Y4SnTe3 (I4/mmm) by DFT-HSE06 => computed energy band gap 0.00 eV
Sc2PdAl3 (R-3m) by WC => computed energy band gap 0.00 eV
Cu5Au (Cmmm) by r2SCAN+rVV10 => computed energy band gap 0.00 eV
KBaAs (F-43m) by DFT-r2SCAN => computed energy band gap 1.31 eV
MnRhAu2 (P4/mmm) by DFT-r2SCAN => computed energy band gap 0.00 eV
RbHg2 (Imma) by DFT-r2SCAN => computed energy band gap 0.00 eV
K5V3F14 (Cccm) by DFT-HSE06 => computed energy band gap 3.40 eV
BaAu2F12 (P-43m) by DFT-r2SCAN => computed energy band gap 1.95 eV
Ba2LaZn2TaO8 (P4/mmm) by DFT-HSE06 => computed energy band gap 1.28 eV
La6Ge2Se3S (C2/m) by r2SCAN+rVV10 => computed energy band gap 0.00 eV
Ba2MgTeO6 (Fm-3m) by an optimally tuned hybrid with spin-orbit coupling => computed energy band gap 4.97 eV
Sc3GaO (C2/m) by DFT-r2SCAN => computed energy band gap 0.00 eV
BiCl3 (R-3c) by DFT-HSE06 => computed energy band gap 2.96 eV
V2Ni3Pt4 (C2/m) by DFT-r2SCAN => computed energy band gap 0.00 eV
AuIn (Pnma) by DFT-r2SCAN => computed energy band gap 0.00 eV; vs experiment: AuIn (phase not stated): band gap 0 eV (a metal, no gap)
LiNbO3 (R3m) by DFT-r2SCAN => computed energy band gap 3.25 eV; vs experiment: LiNbO3 (R3c): optical gap 3.8 eV (single crystal, approximate, absorption edge at 330 nm)
B20 RuGe (P213), uniaxial strain ε = -2% along [001] by DFT-HSE06 (remark: doubtful) => computed energy band gap 0.47 eV; vs experiment: unstrained RuGe (B20 cubic, P213): band gap 0.15 eV (ceramic, electrical resistivity)
triclinic CaGe2O5, biaxially strained by -2% in the (100) plane by DFT-HSE06 => computed energy band gap 4.94 eV
CrB2 (P63/mmc) by DFT-HSE06 => computed energy band gap 0.00 eV; vs experiment: CrB2 (P6/mmm): band gap 0 eV (a metal, no gap)
AsSeI (P21/c), lattice parameters and atomic positions from r2SCAN+rVV10 by QSGW => computed energy band gap 2.56 eV
BaAl2O4 (C2) by DFT-r2SCAN (remark: doubtful) => computed energy band gap 4.54 eV; vs experiment: BaAl2O4 (P63): optical gap 6.5 eV (roughly, at 10 K, by ultraviolet excitation spectroscopy, on a powder)
Ca3PbO4 (I4/mmm) by DFT-HSE06 => computed energy band gap 2.43 eV
Cs2Cu2F7 (C2/m) by DFT-HSE06 => computed energy band gap 1.13 eV
Li2HgSiS3Te (Cm) by mBEEF => computed energy band gap 1.60 eV